Calculated properties

crystal	symmetry	system	observed	functional	average volume per atom [Å3/atom]
NaCl-type YbSe	-	-	volume = 26.09 Å³/atom (diffraction)	PBE0	26.5
YAgSe$_2$	No. 10	-	-	PET-OMat-S (machine-learned potential)	26.6
Sc$_2$PBi	No. 194	under 1.5 GPa	-	DFT-PBEsol	21.3
SrIn$_2$As$_2$O$_7$	No. 155	-	-	DFT-r2SCAN	18.8
Nb$_4$Ru$_2$Mo$_3$	No. 164	-	-	DFT-PBEsol	15.8
MoPt4	I4/m	-1% biaxial strain in the (001) plane	-	DFT-r2SCAN	15.1
BaCa$_3$Sn$_2$Sb$_4$	No. 5	-	-	PET-MAD-S 1.6 (machine-learned potential)	31.3
Tl$_2$MnSnS$_4$	No. 121	-	-	DFT-PBEsol	23.9
Sr4Ca4Mg3Ag	P1	-	-	DFT-r2SCAN	39.9
C6H8N2S2	P21/c	at 4.5 GPa	-	rVV10	8.7
Cd2Sn2AsP3	C2	-	-	r²SCAN+rVV10	25.9
Ca$_3$Ag$_9$In$_2$	No. 71	-	-	DFT-r2SCAN	22.1